DFT results

Ir₆Sb₃SiSr (space group P6̄m2, hexagonal) | r²SCAN | convex hull distance ΔE_hull: 102 meV per atom | energy of cohesion: 5.55 eV atom⁻¹ | total DOS at the Fermi energy: 0.34 per eV per atom | bare Sommerfeld coefficient: 8.8 mJ/(mol K²) | crystal density: 14 g/cm³ | formation energy per atom including spin-orbit coupling: -0.353 eV atom⁻¹
As₂LaNi₂ (space group P3̄m1, trigonal), on the lattice of SrNi2As2 | PBEsol+DMFT | electronic heat capacity coefficient: 9.505 mJ/(mol K²)
ordered Ga₀.₅Al₀.₅N (space group P3m1, trigonal) | PET-OMAD-S (machine-learned potential) | lowest zone-center optical phonon frequency (negative if imaginary): 173.3 1/cm | αV/3 (300 K): 3.216 ppm/K | basal-plane linear expansion coefficient α⊥ at 300 K: 2.534 ppm/K | c-axis coefficient of thermal expansion (CTE) at 300 K: 4.581 ppm/K | thermodynamic Grüneisen parameter γth at 300 K: 0.722 | Cp(300 K): 33.50 J/(mol K)
OZn₃Zr₃ (space group Fd3̄m, cubic) | r²SCAN, harmonic | phonon entropy at 298 K calculated with r2SCAN: 219.8 J/(mol K) | r2SCAN maximum zone-center phonon frequency without the nonanalytic correction: 445 1/cm | largest imaginary phonon frequency (r2SCAN, given as negative, 0 if none): 0 1/cm | softest optical mode frequency at the Γ point (r2SCAN, negative for an unstable mode): 70 1/cm | mean phonon wavenumber at the r²SCAN level: 189 1/cm | zero-point energy (ZPE) calculated with r2SCAN: 35.1 meV per atom
ordered Sr₀.₅Ca₀.₅N₂ (space group C2, monoclinic) | r²SCAN | convex hull distance ΔE_hull: 27 meV per atom | energy of cohesion: 4.46 eV atom⁻¹ | total DOS at the Fermi energy: 0.26 per eV per atom | bare Sommerfeld coefficient: 1.83 mJ/(mol K²) | crystal density: 3.59 g/cm³
KAl(CO3)(OH)2 (space group Cmcm) | r²SCAN | vib. entropy (50 K): 11 J/(mol K) | vib. entropy (100 K): 39 J/(mol K) | vib. entropy (200 K): 95 J/(mol K) | vib. entropy (298 K): 144 J/(mol K) | vib. entropy (600 K): 263 J/(mol K) | vib. entropy (1000 K): 369 J/(mol K)
trimanganese silicide (Mn3Si) (space group Pm3̄n, cubic), at 4 GPa | PBEsol+DMFT | electronic heat capacity coefficient: 31.664 mJ/(mol K²) [lab value: Mn3Si (Fm-3m): Sommerfeld coefficient 68.8 mJ/(mol K²) (roughly, at low temperatures, from the heat capacity, on a polycrystal)]
Hf₄MgN₅ (space group I4/m, tetragonal) | r²SCAN | convex hull distance ΔE_hull: 17 meV per atom | energy of cohesion: 6.94 eV atom⁻¹ | total DOS at the Fermi energy: 0.19 per eV per atom | bare Sommerfeld coefficient: 4.4 mJ/(mol K²) | crystal density: 11.84 g/cm³ | formation energy per atom including spin-orbit coupling: -1.823 eV atom⁻¹
Pt3Ag (space group Cmmm) | r²SCAN | convex hull distance ΔE_hull: 6 meV per atom | energy of cohesion: 5.01 eV atom⁻¹ | total DOS at the Fermi energy: 0.80 per eV per atom | bare Sommerfeld coefficient: 7.56 mJ/(mol K²) | crystal density: 18.44 g/cm³ | formation energy per atom including spin-orbit coupling: -0.022 eV atom⁻¹
B₆Cr₂Pr (space group Immm, orthorhombic) | r²SCAN | convex hull distance ΔE_hull: 27 meV per atom | total DOS at the Fermi energy: 0.33 per eV per atom | bare Sommerfeld coefficient: 6.93 mJ/(mol K²) | crystal density: 5.94 g/cm³ | net moment of the non-4f electrons: 0.00 μB per formula unit
amorphous Al80Y20 oxide | r²SCAN+rVV10 (remark: a learned potential made the glass) | lattice vibrational entropy at 300 K: 1.79 k_B per atom | zero point energy EZP: 85.1 meV per atom
Sr3CuIn3 (space group C2/m) | r²SCAN | convex hull distance ΔE_hull: 50 meV per atom | energy of cohesion: 2.79 eV atom⁻¹ | total DOS at the Fermi energy: 0.62 per eV per atom | bare Sommerfeld coefficient: 10.29 mJ/(mol K²) | crystal density: 5.12 g/cm³
AlCa₅Ga₂ (space group I4/mcm, tetragonal) | r²SCAN | convex hull distance ΔE_hull: 14 meV per atom | energy of cohesion: 2.83 eV atom⁻¹ | total DOS at the Fermi energy: 0.54 per eV per atom | bare Sommerfeld coefficient: 10.24 mJ/(mol K²) | crystal density: 2.55 g/cm³
amorphous silicon boron oxynitride (B/(Si+B) = 0.22, N/(N+O) = 0.21) | r²SCAN+rVV10 (remark: a learned potential made the glass; the cells have voids) | lattice vibrational entropy at 300 K: 1.53 k_B per atom | zero point energy EZP: 111 meV per atom
Pt7Zn12 | r²SCAN | excess volume relative to the pure elements: -0.798 % | ΔHf: -994 kJ/mol | energy above the convex hull of competing phases: -139 kJ/mol | Young's modulus of elasticity: 157 GPa | B0: 160 GPa | shear modulus G: 59 GPa
Ni5Al3 (space group Pbam) | r²SCAN | convex hull distance ΔE_hull: 0.0 meV per atom | energy of cohesion: 4.81 eV atom⁻¹ | total DOS at the Fermi energy: 0.51 per eV per atom | bare Sommerfeld coefficient: 9.52 mJ/(mol K²) | crystal density: 6.85 g/cm³ [lab value: Ni5Al3 (Cmmm): density 6.7 g/cm³]
karelianite (vanadium sesquioxide) (V2O3), at 3 GPa | PBEsol+DMFT | electronic heat capacity coefficient: 73.00 mJ/(mol K²)
SbVZr₂ (space group P4/mmm, tetragonal) | PBEsol+DMFT | electronic heat capacity coefficient: 11.124 mJ/(mol K²)
VS (space group Pnma), -0.8% biaxial strain in the (010) plane | PBEsol+DMFT | electronic heat capacity coefficient: 7.098 mJ/(mol K²)
BaF₇Li₂Rb₂ (space group I4/mmm, tetragonal) | r²SCAN | convex hull distance ΔE_hull: 38 meV per atom | energy of cohesion: 4.13 eV atom⁻¹ | total DOS at the Fermi energy: 1.03 per eV per atom | bare Sommerfeld coefficient: 29.3 mJ/(mol K²) | crystal density: 4.29 g/cm³
InAsTe3 (space group P21/m) | r²SCAN+rVV10 | vib. entropy (50 K): 45.5 J/(mol K) | vib. entropy (100 K): 106.5 J/(mol K) | vib. entropy (200 K): 184.5 J/(mol K) | vib. entropy (298 K): 233.0 J/(mol K) | vib. entropy (600 K): 319.0 J/(mol K) | vib. entropy (1000 K): 382.5 J/(mol K)
Be₂NiRu (space group Fm3̄m, cubic) | r²SCAN, harmonic | r2SCAN ratio of the top to the bottom of the first phonon gap (1 if gapless): 1.87 | zero-point energy (ZPE) calculated with r2SCAN: 59.9 meV per atom | phonon entropy at 298 K calculated with r2SCAN: 82.4 J/(mol K)
Au₂Ba₅O₈ (space group I4/mmm, tetragonal) | r²SCAN | isochoric molar heat capacity at 50 K: 100 J/(mol K) | isochoric molar heat capacity at 100 K: 188 J/(mol K) | isochoric molar heat capacity at 200 K: 284 J/(mol K) | isochoric molar heat capacity at 298 K: 324 J/(mol K) | isochoric molar heat capacity at 600 K: 360 J/(mol K) | isochoric molar heat capacity at 1000 K: 369 J/(mol K)
Ni₇P₄Ti₃ (space group C2/m, monoclinic) | r²SCAN | convex hull distance ΔE_hull: 0.0 meV per atom | energy of cohesion: 5.17 eV atom⁻¹ | total DOS at the Fermi energy: 0.52 per eV per atom | bare Sommerfeld coefficient: 17.1 mJ/(mol K²) | crystal density: 6.84 g/cm³